Computed values

V4SnS8 (space group F-43m)
functional: r2SCAN+U and PBEsol+U
largest longitudinal piezoelectric stress constant: 0.11 C m⁻²
maximum longitudinal piezoelectric strain constant: 1.4 pC/N
max. shear d coefficient: 3.4 pC/N
magnitude of the hydrostatic piezoelectric coefficient d_h: 0.3 pC/N
maximum longitudinal piezoelectric voltage coefficient g_33*: 12.4 mV m/N
largest electromechanical coupling k_t²: 0.1 %

Fe2Pt2Cu3 (space group C2/m)
functional: r2SCAN
D(E_F): 0.47 per eV per atom

GaZnIrCa (space group Amm2)
functional: r2SCAN
interband ε_2 at 0.5 eV: 92
interband ε_2 at 0.75 eV: 49
interband ε_2 at 1 eV: 34
interband ε_2 at 1.25 eV: 26
interband ε_2 at 1.5 eV: 25
interband ε_2 at 2 eV: 18

CrLi6Br8 (space group I4/mmm)
functional: r2SCAN+U
magnetic ordering (Curie) temperature: 7.8 K
magnetic transition temperature from mean-field theory (MFT): 10 K
Curie–Weiss temperature: 10 K
energy width of the spin-wave spectrum: 3.0 meV
magnon stiffness constant D: 12 meV Å²
exchange stiffness: 0.06 pJ/m

Sc4AsS3 (space group I4/mmm)
functional: SOGGA
remark: doubtful: it includes the strain energy of another functional's geometry
ΔE_f: -1.83 eV/atom

tetragonal yttrium orthoniobate
functional: r2SCANh
theoretical lowest direct band-gap energy E_dir: 5.493 eV
measured: YNbO4 (monoclinic fergusonite, C2/c): band gap = 4.55 eV (powder, UV-vis diffuse reflectance)

La5Sn2Bi2 (space group Cmce), (100) surface
functional: r2SCAN
work function φ: 3.69 eV

Ga2La3Ge2 (space group C2/m)
functional: r2SCAN
D(E_F): 0.53 per eV per atom